DFT results

Formula	Symmetry	System	Method	Remark	Result	expt.
Eu3Ga5	Cmcm	-	DFT-r2SCAN	-	interband ε2 (3 eV) 18; interband ε2 (5 eV) 5.9	-
CaY2In3	P4/mmm	-	DFT-r2SCAN	-	interband ε2 (0.5 eV) 15; interband ε2 (0.75 eV) 22; interband ε2 (1 eV) 35; interband ε2 (1.25 eV) 31; interband ε2 (1.5 eV) 27; interband ε2 (2 eV) 27	-
Cd(OH)Cl	P63mc	(10-10) surface, ending in half a plane of O2H2 over CdCl	r²SCAN+rVV10	-	surface energy 0.5 J/m²	-
MgBi2O6	P42/mnm	+2% biaxial strain in the (001) plane	r²SCANh	-	calculated band gap 0.7 eV	unstrained MgBi2O6 (P42/mnm): optical gap = 1.8 eV (diffuse reflectance)
ZrGeO4	I41/amd	-	DFT-r2SCAN	-	bulk modulus 212 GPa	ZrGeO4 (I41/a): bulk modulus = 238 GPa
Mn2Ga2S5	P-3m1	-	r²SCAN+rVV10	-	rms displacement at 298 K (Mn, c) 0.125 Å; rms displacement at 298 K (Mn, perpendicular to c) 0.122 Å; rms displacement at 298 K (Ga, perpendicular to c) 0.097 Å; rms displacement at 298 K (S, perpendicular to c) 0.103 Å	-
ordered YMg0.2Zn0.8	P4/mmm	-	DFT-r2SCAN	-	shear modulus 32.9 GPa; Young's modulus 83.2 GPa; Poisson ratio 0.26; density 5.13 g/cm³; hydrostatic bulk modulus 58.5 GPa; universal anisotropy index 1.1	-
ordered Hf0.5Zr0.5O2	Pc	scandium–tungsten defect pair (Sc_Hf–W_Hf), chemically ordered alloy	DFT-HSE06	some electrons of Sc_Hf–W_Hf(-4) may be the host's own	transition level above valence band (-2/-4) 5.13 eV; transition level below conduction band (-2/-4) 0.46 eV	-
TiSnO4	I41md	-	DFT-r2SCAN	-	electron Frohlich coupling 2.62; electron polaron binding 202 meV; electron polaron mass 1.9 m_e; hole Frohlich coupling 3.22; hole polaron binding 251 meV; hole polaron mass 3.6 m_e	-
Co2Ag2Cu	C2/m	-	EAM (force field)	-	bulk modulus 135 GPa	-
alpha-NaSbS2	-	electrons	r²SCAN with spin–orbit coupling	-	highest power factor over relaxation time (300 K) 22 ×10¹⁰ W/(m K² s); highest power factor over relaxation time (600 K) 58 ×10¹⁰ W/(m K² s); highest power factor over relaxation time (900 K) 92 ×10¹⁰ W/(m K² s)	-
ZnIn2SnO6	R3	-	r²SCAN shifted to the HSE06 gap	-	refractive index at long wavelengths 1.99; electronic permittivity 3.96; refractive index at 589 nm 2.04; birefringence at long wavelengths 0.041; birefringence at 589 nm 0.042; Abbe number 25	-
In4Te3	Pnnm	under biaxial strain of -1.5% in the (100) plane	DFT-PBEsol	-	volume 30 Å³ per atom	unstrained In4Te3 (Pnnm): volume = 31.62 Å³/atom (diffraction)
RbBeVSe3	Cmcm	-	DFT-HSE06	-	calculated band gap 1.2 eV	-
Na2P2S6	P21/m	-	DFT-r2SCAN	-	field gradient Vzz (Na) 0.67 ×10²¹ V/m²; field gradient's asymmetry (Na) 0.25; quadrupole coupling size (Na) 1.69 MHz; highest NQR line (Na) 0.856 MHz	-
K2UBrCl6	P1	-	r²SCAN+U shifted to the HSE06 gap	-	calculated onset above band gap 0.05 eV; direct absorption at 589 nm 2.6 per μm; efficiency of an ideal solar cell 0.5 μm thick by direct absorption 21.0 %	-